r²SCAN gives Cr4Zr4Si7 [#139] (spin-paired calculation) a volume of 14.8 Å³ per atom. PET-OMat-S (machine-learned potential) gives Cu4BaAs2 [#166] (under biaxial strain of -1.6% in the (0001) plane) a volume of 17.8 Å³ per atom. Measurements on unstrained Cu4BaAs2 (R-3m) find a volume of 18.09 Å³/atom (diffraction). r²SCAN+rVV10 predicts that NpRb2I5Cl [#107] has a volume of 42.5 Å³ per atom. rSCAN predicts that C3Si [#51] (under biaxial strain of +3% in the (001) plane) has a volume of 8.4 Å³ per atom. r²SCAN gives KAcC2N4 [#97] a volume of 14.6 Å³ per atom. r²SCAN gives VLaCa2N4 [#31] a volume of 16.6 Å³ per atom. PBEsol predicts that SnAg2SrSi [#107] has a volume of 22.1 Å³ per atom. SevenNet-l3i5 (machine-learned potential) gives Lu3S4 [C2/m] a volume of 22.9 Å³ per atom. PET-OMATPES (a learned potential that was trained on r²SCAN), at its own relaxed structure and not DFT's gives cubic calcium zirconium trioxide a volume of 13.9 Å³ per atom. In experiments on CaZrO3 (Pm-3m), the volume is 12.99 Å³/atom (diffraction). r²SCAN predicts that AlZr6S2 [#58] has a volume of 19.7 Å³ per atom. r²SCAN gives AlCu7 [#225] a volume of 11.8 Å³ per atom. r²SCAN+rVV10 predicts that SnCaN2 [#33] has a volume of 16.3 Å³ per atom. PBEsol predicts that LuBa2AsO6 [#225] has a volume of 13.3 Å³ per atom. r²SCAN gives Pd2LaGe2 [#129] a volume of 19.5 Å³ per atom. r²SCAN+U gives CuLiO2 [#87] a volume of 11.7 Å³ per atom. SevenNet-l3i5+D3(BJ) (machine-learned potential) gives SrCaMg4Al4N8 [P1] (+2.25% biaxial strain in the (001) plane) a volume of 12.5 Å³ per atom.